{"formula": "AgInCl4 (silver indium chloride)", "sg": "I-4", "case": "at a pressure of 3 GPa", "xc": "r2SCAN+D3(BJ)+SOC", "volume per atom [Å³/atom]": 24.5}
{"formula": "In2Sn3S7 (indium tin sulfide)", "sg": "P2_1/m", "xc": "r2SCAN+rVV10", "volume per atom [Å³/atom]": 22.6}
{"formula": "Pd3Pt2Ni3", "sg": "R3m", "case": "at 16 GPa", "xc": "r2SCAN meta-GGA", "volume per atom [Å³/atom]": 12.9}
{"formula": "SnKFI2", "sg": "P2_1/m", "xc": "SevenNet-0+D3(BJ) (machine-learned potential)", "remark": "doubtful: it relaxed to a cell whose proportions differ from the given one's by over 8%", "volume per atom [Å³/atom]": 31.9}
{"formula": "HgK2SiS3Se", "sg": "Cm", "xc": "MACE-MPA-0 (machine-learned potential)", "volume per atom [Å³/atom]": 28.0}
{"formula": "CdHgS2", "sg": "P4/mmm", "case": "3 + 3 superlattice", "xc": "DFT (PBEsol)", "volume per atom [Å³/atom]": 20.1}
{"formula": "V2PtS4Se2", "sg": "C2/m", "xc": "vdW-DF-C09", "volume per atom [Å³/atom]": 17.7}
{"formula": "Mn3Zr3Ge2Si", "sg": "P-62m", "xc": "MACE-MPA-0 (machine-learned potential)", "volume per atom [Å³/atom]": 16.2}
{"formula": "ScPb2TaO6 (scandium lead tantalum oxide)", "sg": "P4/mbm", "xc": "r2SCAN meta-GGA", "volume per atom [Å³/atom]": 13.4}
{"formula": "ScHf5Si4 (scandium hafnium silicide)", "sg": "P4/m", "xc": "r2SCAN meta-GGA", "volume per atom [Å³/atom]": 18.1}
{"formula": "TiVRu2N2 (titanium vanadium ruthenium nitride)", "sg": "Imm2", "xc": "DFT (PBEsol)", "volume per atom [Å³/atom]": 11.0}
{"formula": "Cd2AsSe4F", "sg": "P2_1/m", "xc": "r2SCAN+rVV10", "volume per atom [Å³/atom]": 26.2}
{"formula": "Sr2MgSb2 (strontium magnesium antimonide)", "sg": "Cmc2_1", "case": "-1.6% [001] uniaxial strain", "xc": "HSE06 hybrid DFT", "volume per atom [Å³/atom]": 33.9}
{"formula": "Y3InO6 (yttrium indium oxide)", "sg": "Ibca", "xc": "r2SCAN+rVV10", "volume per atom [Å³/atom]": 14.4}
{"formula": "Cs3Cd2PuBr9", "sg": "P-3m1", "xc": "r2SCAN+rVV10", "volume per atom [Å³/atom]": 35.9}
{"formula": "Ni2AlSi (nickel aluminum silicide)", "sg": "P4/mmm", "xc": "r2SCAN meta-GGA", "volume per atom [Å³/atom]": 11.3}
{"formula": "α-wolfram", "xc": "DFT (PBEsol)", "volume per atom [Å³/atom]": 15.7, "experimental value": "volume = 15.85 Å³/atom (298 K, diffraction)"}
{"formula": "TiHfS3Se", "sg": "Cm", "xc": "HSE06+D3", "volume per atom [Å³/atom]": 21.8}
{"formula": "ScAlGe (scandium aluminum germanide)", "sg": "Cmcm", "xc": "r2SCAN meta-GGA", "volume per atom [Å³/atom]": 17.9}
{"formula": "TiV2SiC4", "sg": "P3m1", "case": "+0.75% [0001] uniaxial strain", "xc": "DFT (PBEsol)", "volume per atom [Å³/atom]": 11.4}
{"formula": "CdAg2GeTe3S", "sg": "Cm", "case": "ordering with Cm symmetry, 67% of pairs unlike", "xc": "PET-OMat-S (machine-learned potential)", "volume per atom [Å³/atom]": 30.5}
{"formula": "MnFe2I8 (manganese iron iodide)", "sg": "C2/m", "xc": "r2SCAN+U+rVV10", "volume per atom [Å³/atom]": 38.1}
{"formula": "Ti2V2O7", "sg": "C2/m", "xc": "r2SCAN+U", "volume per atom [Å³/atom]": 12.1}
{"formula": "K3Zn2PtO6 (potassium zinc platinum oxide)", "sg": "C2/m", "xc": "r2SCAN meta-GGA", "volume per atom [Å³/atom]": 12.8}